DFT results

- MnPd4Pt (space group P2/m): r2SCAN elastic shear modulus 59.9 GPa, modulus of elasticity 162 GPa, transverse contraction ratio 0.35, theoretical density 12.5 g/cm^3, bulk modulus under hydrostatic loading 182 GPa, universal anisotropy 0.93
- CaRhIn5 (space group P4/mmm): r2SCAN elastic shear modulus 35.1 GPa, modulus of elasticity 89.2 GPa, transverse contraction ratio 0.27, theoretical density 7.32 g/cm^3, bulk modulus under hydrostatic loading 64.5 GPa, universal anisotropy 0.10
- Ni6PtGa (space group P4/mmm): PBEsol elastic shear modulus 83 GPa, modulus of elasticity 220 GPa
- LiBS2O8 (space group Pc): r2SCAN elastic shear modulus 19.5 GPa, modulus of elasticity 49.1 GPa, transverse contraction ratio 0.26, theoretical density 2.28 g/cm^3, bulk modulus under hydrostatic loading 31.2 GPa, universal anisotropy 0.66
- LaY3N4 (space group P4/nmm): PBEsol elastic shear modulus 88 GPa, modulus of elasticity 215 GPa
- MnRh4Ir (space group Cmmm): r2SCAN elastic shear modulus 145 GPa, modulus of elasticity 365 GPa, transverse contraction ratio 0.26, theoretical density 13.3 g/cm^3, bulk modulus under hydrostatic loading 251 GPa, universal anisotropy 0.39
- CdGa4As4S (space group R3m): r²SCAN+rVV10 elastic shear modulus 40 GPa, modulus of elasticity 100 GPa
- YMgAsSe (space group Pmmn): r²SCAN+rVV10 elastic shear modulus 46 GPa, modulus of elasticity 114 GPa
- Sr2TaO3N (space group Immm): r2SCAN elastic shear modulus 86 GPa, modulus of elasticity 217 GPa
- La2MgN2 (space group I4/mmm): r2SCAN elastic shear modulus 56.1 GPa, modulus of elasticity 140 GPa, transverse contraction ratio 0.25, theoretical density 5.62 g/cm^3, bulk modulus under hydrostatic loading 90.8 GPa, universal anisotropy 0.24
- Ti2NiZn (space group P4mm): r2SCAN elastic shear modulus 54.6 GPa, modulus of elasticity 145 GPa, transverse contraction ratio 0.33, theoretical density 6.40 g/cm^3, bulk modulus under hydrostatic loading 140 GPa, universal anisotropy 1.8
- gallium (space group Cmcm): r2SCAN elastic shear modulus 21.4 GPa, modulus of elasticity 57.7 GPa, transverse contraction ratio 0.35, theoretical density 6.39 g/cm^3, bulk modulus under hydrostatic loading 61.7 GPa, universal anisotropy 2.9; vs experimental value: Ga (Cmce): Poisson's ratio = 0.22 (elastic moduli against pressure), bulk modulus = 56.9 GPa (300 K); Ga (alpha (A11), Cmce): density = 5.91 g/cm³; Ga (pseudotetragonal, Cmce): shear modulus = 37.5 GPa (273 K), Young's modulus = 92.6 GPa (273 K)
- MnCoAl2 (space group I4/mmm): r2SCAN elastic shear modulus 84 GPa, modulus of elasticity 210 GPa
- CrFeAs4 (space group P2/m): r2SCAN elastic shear modulus 83.1 GPa, modulus of elasticity 198 GPa, transverse contraction ratio 0.19, theoretical density 6.86 g/cm^3, bulk modulus under hydrostatic loading 105 GPa, universal anisotropy 0.57
- TlFe(SO4)2 (space group R-3): r²SCAN+U elastic shear modulus 24.2 GPa, modulus of elasticity 57.6 GPa, transverse contraction ratio 0.19, theoretical density 4.47 g/cm^3, bulk modulus under hydrostatic loading 27.6 GPa, universal anisotropy 2.2
- La17Al4Ge9N33 (space group F-43m): r2SCAN elastic shear modulus 57.7 GPa, modulus of elasticity 152 GPa, transverse contraction ratio 0.31, theoretical density 6.20 g/cm^3, bulk modulus under hydrostatic loading 136 GPa, universal anisotropy 0.00
- Y4AlTeSe2 (space group P2/m): r²SCAN+rVV10 elastic shear modulus 38.4 GPa, modulus of elasticity 96.9 GPa, transverse contraction ratio 0.26, theoretical density 5.34 g/cm^3, bulk modulus under hydrostatic loading 68.0 GPa, universal anisotropy 1.7
- GaGe3 (space group I-42d): r²SCAN+rVV10 elastic shear modulus 15 GPa, modulus of elasticity 41 GPa
- Sr2Au2Ge (space group C2/m): r2SCAN elastic shear modulus 20.3 GPa, modulus of elasticity 53.4 GPa, transverse contraction ratio 0.32, theoretical density 7.78 g/cm^3, bulk modulus under hydrostatic loading 46.6 GPa, universal anisotropy 0.48
- Gd2CoSn6 (space group Cmmm): r2SCAN elastic shear modulus 43 GPa, modulus of elasticity 107 GPa
- Zr2RuSi2 (space group C2/m): r2SCAN elastic shear modulus 98.2 GPa, modulus of elasticity 247 GPa, transverse contraction ratio 0.26, theoretical density 6.65 g/cm^3, bulk modulus under hydrostatic loading 169 GPa, universal anisotropy 0.36
- Y3Ag4MnS8 (space group C2/m): r2SCAN elastic shear modulus 16.3 GPa, modulus of elasticity 44.9 GPa, transverse contraction ratio 0.37, theoretical density 5.00 g/cm^3, bulk modulus under hydrostatic loading 52.0 GPa, universal anisotropy 5.4
- SrMnZrN3 (space group P21/m): r2SCAN elastic shear modulus 57.5 GPa, modulus of elasticity 138 GPa, transverse contraction ratio 0.20, theoretical density 4.95 g/cm^3, bulk modulus under hydrostatic loading 65.4 GPa, universal anisotropy 2.5
- Ba4S3 (space group R-3m): r²SCAN+rVV10 elastic shear modulus 10.6 GPa, modulus of elasticity 28.5 GPa, transverse contraction ratio 0.34, theoretical density 4.05 g/cm^3, bulk modulus under hydrostatic loading 30.3 GPa, universal anisotropy 1.3
- Ti3CO (space group C2/c): r2SCAN elastic shear modulus 101 GPa, modulus of elasticity 257 GPa, transverse contraction ratio 0.27, theoretical density 4.89 g/cm^3, bulk modulus under hydrostatic loading 187 GPa, universal anisotropy 0.09
- ThMn2GeSi (space group I4mm): r2SCAN elastic shear modulus 71 GPa, modulus of elasticity 173 GPa
- Ca2Co5Si4 (space group Fmmm): r2SCAN elastic shear modulus 73.7 GPa, modulus of elasticity 183 GPa, transverse contraction ratio 0.24, theoretical density 4.99 g/cm^3, bulk modulus under hydrostatic loading 117 GPa, universal anisotropy 0.41
- Sr2RhSbO6 (space group P21/c): r2SCAN elastic shear modulus 74.1 GPa, modulus of elasticity 193 GPa, transverse contraction ratio 0.31, theoretical density 6.54 g/cm^3, bulk modulus under hydrostatic loading 166 GPa, universal anisotropy 0.17
- monoclinic silver carbonate: r2SCAN elastic shear modulus 16.7 GPa, modulus of elasticity 46.2 GPa, transverse contraction ratio 0.38, theoretical density 6.10 g/cm^3, bulk modulus under hydrostatic loading 46.6 GPa, universal anisotropy 5.8; vs experimental value: density = 6.08 g/cm³ (298 K)
- TiTa2Mo3 (space group P4/mmm): r2SCAN elastic shear modulus 44.5 GPa, modulus of elasticity 125 GPa, transverse contraction ratio 0.40, theoretical density 11.8 g/cm^3, bulk modulus under hydrostatic loading 216 GPa, universal anisotropy 0.93
- AgB2O4 (space group I-42d): r2SCAN elastic shear modulus 92.1 GPa, modulus of elasticity 234 GPa, transverse contraction ratio 0.27, theoretical density 4.66 g/cm^3, bulk modulus under hydrostatic loading 170 GPa, universal anisotropy 0.24
- V5Mo4Fe (space group P4/mmm): r2SCAN elastic shear modulus 76.3 GPa, modulus of elasticity 204 GPa, transverse contraction ratio 0.34, theoretical density 8.23 g/cm^3, bulk modulus under hydrostatic loading 212 GPa, universal anisotropy 0.88